Simulation summary

Calculations on Ru2ZnAl3 in P4/mmm with DFT (r2SCAN) yield a bulk modulus B of 172 GPa.

Calculations on SnCrO4 in P21/c, monoclinic with r2SCAN+U yield a band gap pressure coefficient of 5.2 meV/GPa, a theoretical ∂Eg/∂(ln V) of -1.14 eV, a theoretical logarithmic volume derivative of the minimum direct bandgap of -1.45 eV, a relative change in magnetic moment per unit volumetric strain, (dM/M)/(dV/V) of 1.02 and a bulk modulus of 220 GPa.

Calculations on Mo2Si in I4/mcm, tetragonal with DFT (r2SCAN) yield an unscreened plasma energy of the conduction electrons of 4.90 eV, a lowest unscreened intraband plasma energy over electric-field directions of 4.06 eV, an energy of the lowest plasmon mode of 23.10 eV, a percentage of solar radiation absorbed by an opaque slab of 39 %, a luminous transmittance of a 10 nm thick film of 18 % and a spectral extent of optical hyperbolicity of 0.00 eV.

As measured, EuFe2As2 (I4/mmm) has a bulk modulus of 39.3 GPa (tetragonal, powder, 300 K, high-pressure XRD). Calculations on europium iron arsenide in I4/mmm, tetragonal with DFT (r2SCAN) yield an elastic shear modulus of 33.9 GPa, a tensile modulus of 85.9 GPa, a Poisson's ratio (μ) of 0.27, a ρ_calc of 7.19 g cm⁻³, a bulk modulus of 60.5 GPa and a universal anisotropic index of 0.47.

Calculations on lithium metaarsenate in C2/c, monoclinic with hybrid DFT (HSE06) yield a theoretical minimum direct band gap of 5.45 eV and a theoretical band gap in the presence of spin-orbit coupling of 5.31 eV.

Calculations on 4H-SiC with an a-Sc0.6Al0.4O1.5 overlayer with r2SCAN with hybrid band edges (remark: a learned potential made the glass) yield a valence-band edge of 4H-SiC above that of Sc0.6Al0.4O1.5 of 2.117 eV.

With DFT (r2SCAN), we obtain for La4AgIn3 in P4/mmm (remark: metallic, and in good metals electrons carry most of the heat) a bulk-to-shear modulus ratio of 2.31, a compressional wave velocity of 3.38 km/s, a sound velocity vT (shear mode) of 1.77 km/s, an average speed of sound of 1.98 km/s, a ΘD of 190 K and a minimum lattice thermal conductivity of 0.40 W/m-K.

With DFT (r2SCAN), we obtain for ZnAuCoNb in P4mm, tetragonal a density of states at the Fermi level of 0.40 per eV per atom.

With DFT (r2SCAN), we obtain for Nb3VWReB4 in Pm a net spin moment of 0.00 Bohr magnetons per atom.

With DFT (r2SCAN), we obtain for Y2Ca in P-3m1, trigonal an absorption cross section per particle volume (C_abs/V) for a small sphere immersed in water, 400 to 700 nm of 30 μm²/μm³ and an absorption cross section per particle volume (C_abs/V) for a small sphere immersed in water, 700 to 1350 nm of 6.4 μm²/μm³.

In the lab, SrO (Fm-3m) shows a formation enthalpy of -592 kJ/mol (298 K, Kubaschewski thermochemical tables). With DFT (r2SCAN), we obtain for CsCl-type strontium monoxide a ΔHf of -2.60 eV/atom.

With r2SCAN+rVV10, we obtain for BaMnSnBi in I4/mmm an atomic volume of 31.7 A^3/atom.

With DFT (r2SCAN), we obtain for ScYLa2S4 in P2/m, monoclinic an elastic stiffness constant C46 of 29.9 GPa.

With HSE06 + SOC, we obtain for Cd2SnGeAs4 in I-4 an intrinsic Seebeck coefficient at 300 K with DOS scattering of -646 μV K⁻¹, an intrinsic Seebeck coefficient at 600 K with DOS scattering of -308 μV K⁻¹ and an intrinsic Seebeck coefficient at 900 K with DOS scattering of -195 μV K⁻¹.

With DFT (r2SCAN), we obtain for Sn4Sb2TeSe in Fmm2 a unit cell dimension a of 8.696 Å, a cell length b of 12.27 Å and a unit-cell parameter c of 8.845 Å.

With rVV10, we obtain for MoTaS4 in Pmma, orthorhombic an atomic volume of 19.3 A^3/atom.